Computed values

r2SCAN predicts that Ba2Pd4In5 (Fmmm) has an energy above hull of 75 meV/atom, a cohesive energy of 3.55 eV/atom, a states at Fermi level of 0.49 per eV per atom, an unenhanced Sommerfeld coefficient of 12.6 mJ/(mol K²) and a density of 7.61 g/cm³.
r2SCAN predicts that Li2MnScSe4 (No. 10) has an energy above hull of 22 meV/atom, a cohesive energy of 3.97 eV/atom, a states at Fermi level of 0.20 per eV per atom, an unenhanced Sommerfeld coefficient of 3.84 mJ/(mol K²) and a density of 4.50 g/cm³.
r2SCAN gives KPdF6 (R-3m) an energy above hull of 0.0 meV/atom, a cohesive energy of 3.06 eV/atom, a states at Fermi level of 0.48 per eV per atom, an unenhanced Sommerfeld coefficient of 9.04 mJ/(mol K²) and a density of 3.72 g/cm³.
r2SCAN gives Ti3CrPd12 (No. 123) an energy above hull of 0.0 meV/atom, a cohesive energy of 4.71 eV/atom, a states at Fermi level of 0.45 per eV per atom, an unenhanced Sommerfeld coefficient of 17.0 mJ/(mol K²) and a density of 10.33 g/cm³.
r2SCAN predicts that YbCd3O4 (No. 65) has an energy above hull of 83 meV/atom, a cohesive energy of 3.86 eV/atom, a states at Fermi level of 0.60 per eV per atom, an unenhanced Sommerfeld coefficient of 11.20 mJ/(mol K²), a density of 8.84 g/cm³ and a formation energy with spin-orbit coupling of -1.789 eV/atom.
r2SCAN predicts that Ba3Pt7Sn2 (No. 166) has an energy above hull of 75 meV/atom, a cohesive energy of 5.11 eV/atom, a states at Fermi level of 0.36 per eV per atom, an unenhanced Sommerfeld coefficient of 10.2 mJ/(mol K²), a density of 12.76 g/cm³ and a formation energy with spin-orbit coupling of -0.705 eV/atom.
r2SCAN gives Ag12TeO7 (No. 148) an energy above hull of 61 meV/atom, a cohesive energy of 3.11 eV/atom, a states at Fermi level of 0.22 per eV per atom, an unenhanced Sommerfeld coefficient of 10.6 mJ/(mol K²), a density of 8.66 g/cm³ and a formation energy with spin-orbit coupling of -0.280 eV/atom.
r²SCAN+rVV10 gives Cs3PbCe3Te8 (No. 166) an energy above hull of 80 meV/atom, a cohesive energy of 3.90 eV/atom, a states at Fermi level of 0.77 per eV per atom, an unenhanced Sommerfeld coefficient of 27.3 mJ/(mol K²) and a density of 5.28 g/cm³.
r²SCAN+U predicts that Co2Mn3Cr3O16 (No. 8) has an energy above hull of 145 meV/atom, a states at Fermi level of 0.28 per eV per atom, an unenhanced Sommerfeld coefficient of 15.8 mJ/(mol K²) and a density of 4.83 g/cm³.
r2SCAN predicts that NiRhCu2 (No. 12) has an energy above hull of 52 meV/atom, a cohesive energy of 4.42 eV/atom, a states at Fermi level of 0.87 per eV per atom, an unenhanced Sommerfeld coefficient of 8.24 mJ/(mol K²) and a density of 10.08 g/cm³.
r2SCAN gives Cr2HfS4 (No. 12) an energy above hull of 63 meV/atom, a cohesive energy of 4.81 eV/atom, a states at Fermi level of 0.40 per eV per atom, an unenhanced Sommerfeld coefficient of 6.65 mJ/(mol K²), a density of 5.29 g/cm³ and a formation energy with spin-orbit coupling of -1.219 eV/atom.
r2SCAN predicts that La3W2N6 (No. 139) has an energy above hull of 40 meV/atom, a cohesive energy of 6.44 eV/atom, a states at Fermi level of 0.36 per eV per atom, an unenhanced Sommerfeld coefficient of 9.2 mJ/(mol K²), a density of 8.99 g/cm³ and a formation energy with spin-orbit coupling of -1.299 eV/atom.
r²SCAN+rVV10 predicts that La2Y3Se4 (No. 71) has an energy above hull of 96 meV/atom, a cohesive energy of 5.42 eV/atom, a states at Fermi level of 0.58 per eV per atom, an unenhanced Sommerfeld coefficient of 12.33 mJ/(mol K²) and a density of 5.86 g/cm³.
r2SCAN predicts that Zr6VBi2 (No. 189) has an energy above hull of 0.0 meV/atom, a cohesive energy of 5.11 eV/atom, a states at Fermi level of 0.70 per eV per atom, an unenhanced Sommerfeld coefficient of 14.94 mJ/(mol K²), a density of 8.21 g/cm³ and a formation energy with spin-orbit coupling of -0.275 eV/atom.
In experiments on LaRhGe3 (I4mm), the Sommerfeld coefficient is 4.92 mJ/(mol K²) (by heat capacity, on a single crystal). r2SCAN gives LaRhGe3 (No. 107) an energy above hull of 0.0 meV/atom, a cohesive energy of 5.00 eV/atom, a states at Fermi level of 0.31 per eV per atom, an unenhanced Sommerfeld coefficient of 3.65 mJ/(mol K²) and a density of 7.69 g/cm³.
r2SCAN gives RhIrB (Fdd2) an energy above hull of 39 meV/atom, a cohesive energy of 6.50 eV/atom, a states at Fermi level of 0.89 per eV per atom, an unenhanced Sommerfeld coefficient of 6.30 mJ/(mol K²), a density of 14.08 g/cm³ and a formation energy with spin-orbit coupling of -0.243 eV/atom.
r2SCAN predicts that Ca5Ga2Sb (I4/mcm) has an energy above hull of 10 meV/atom, a cohesive energy of 3.02 eV/atom, a states at Fermi level of 0.42 per eV per atom, an unenhanced Sommerfeld coefficient of 7.84 mJ/(mol K²), a density of 3.27 g/cm³ and a formation energy with spin-orbit coupling of -0.686 eV/atom.
r2SCAN gives Cs6VF12 (No. 148) an energy above hull of 58 meV/atom, a cohesive energy of 3.80 eV/atom, a states at Fermi level of 0.42 per eV per atom, an unenhanced Sommerfeld coefficient of 18.8 mJ/(mol K²) and a density of 3.33 g/cm³.
r²SCAN+rVV10 gives AuTe2I (No. 51) an energy above hull of 0.0 meV/atom, a cohesive energy of 2.69 eV/atom, a states at Fermi level of 0.08 per eV per atom, an unenhanced Sommerfeld coefficient of 0.76 mJ/(mol K²), a density of 7.76 g/cm³ and a formation energy with spin-orbit coupling of -0.114 eV/atom.
r2SCAN predicts that WNiB2 (No. 62) has an energy above hull of 32 meV/atom, a cohesive energy of 6.59 eV/atom, a states at Fermi level of 0.22 per eV per atom, an unenhanced Sommerfeld coefficient of 2.08 mJ/(mol K²), a density of 12.07 g/cm³ and a formation energy with spin-orbit coupling of -0.325 eV/atom.
r2SCAN predicts that V6Ge2P (P-62m) has an energy above hull of 18 meV/atom, a cohesive energy of 4.90 eV/atom, a states at Fermi level of 0.71 per eV per atom, an unenhanced Sommerfeld coefficient of 15.12 mJ/(mol K²) and a density of 6.51 g/cm³.
r2SCAN predicts that Sc3Pd4Cd (R-3m) has an energy above hull of 0.0 meV/atom, a cohesive energy of 4.53 eV/atom, a states at Fermi level of 0.61 per eV per atom, an unenhanced Sommerfeld coefficient of 11.60 mJ/(mol K²) and a density of 7.96 g/cm³.
r2SCAN gives CaCuAuSi2 (No. 119) an energy above hull of 1 meV/atom, a cohesive energy of 4.22 eV/atom, a states at Fermi level of 0.26 per eV per atom, an unenhanced Sommerfeld coefficient of 3.10 mJ/(mol K²), a density of 6.79 g/cm³ and a formation energy with spin-orbit coupling of -0.492 eV/atom.
r²SCAN+rVV10 predicts that InSn2Bi (No. 139) has an energy above hull of 107 meV/atom, a cohesive energy of 2.94 eV/atom, a states at Fermi level of 0.59 per eV per atom, an unenhanced Sommerfeld coefficient of 5.60 mJ/(mol K²), a density of 7.95 g/cm³ and a formation energy with spin-orbit coupling of 0.078 eV/atom.
r2SCAN predicts that Sc3Ni2In3 (No. 189) has an energy above hull of 20 meV/atom, a cohesive energy of 4.11 eV/atom, a states at Fermi level of 0.55 per eV per atom, an unenhanced Sommerfeld coefficient of 10.32 mJ/(mol K²) and a density of 6.54 g/cm³.
r2SCAN gives TiV5Mn4 (No. 123) an energy above hull of 25 meV/atom, a cohesive energy of 4.25 eV/atom, a states at Fermi level of 0.63 per eV per atom, an unenhanced Sommerfeld coefficient of 14.9 mJ/(mol K²) and a density of 6.32 g/cm³.
r2SCAN predicts that Y5Pt2Bi (I4/mcm) has an energy above hull of 8 meV/atom, a cohesive energy of 5.31 eV/atom, a states at Fermi level of 0.80 per eV per atom, an unenhanced Sommerfeld coefficient of 15.20 mJ/(mol K²), a density of 8.25 g/cm³ and a formation energy with spin-orbit coupling of -1.013 eV/atom.
r2SCAN predicts that Zr2Rh5Pt (Pbam) has an energy above hull of 0.0 meV/atom, a cohesive energy of 6.36 eV/atom, a states at Fermi level of 0.64 per eV per atom, an unenhanced Sommerfeld coefficient of 12.16 mJ/(mol K²), a density of 12.09 g/cm³ and a formation energy with spin-orbit coupling of -0.824 eV/atom.
r²SCAN+rVV10 gives Ag2PbPdCl8 (P2/m) an energy above hull of 52 meV/atom, a cohesive energy of 2.85 eV/atom, a states at Fermi level of 0.10 per eV per atom, an unenhanced Sommerfeld coefficient of 2.6 mJ/(mol K²), a density of 4.60 g/cm³ and a formation energy with spin-orbit coupling of -0.791 eV/atom.
r2SCAN predicts that CrFeB2 (No. 38) has an energy above hull of 0.0 meV/atom, a cohesive energy of 5.48 eV/atom, a states at Fermi level of 0.33 per eV per atom, an unenhanced Sommerfeld coefficient of 3.08 mJ/(mol K²) and a density of 6.54 g/cm³.
r2SCAN predicts that YPd4In6 (I-42m) has an energy above hull of 53 meV/atom, a cohesive energy of 3.76 eV/atom, a states at Fermi level of 0.33 per eV per atom, an unenhanced Sommerfeld coefficient of 8.5 mJ/(mol K²) and a density of 8.32 g/cm³.
r²SCAN+U predicts that SnVO2 (C2/m) has an energy above hull of 111 meV/atom, a states at Fermi level of 0.11 per eV per atom, an unenhanced Sommerfeld coefficient of 1.04 mJ/(mol K²), a density of 6.14 g/cm³ and a formation energy with spin-orbit coupling of -1.827 eV/atom.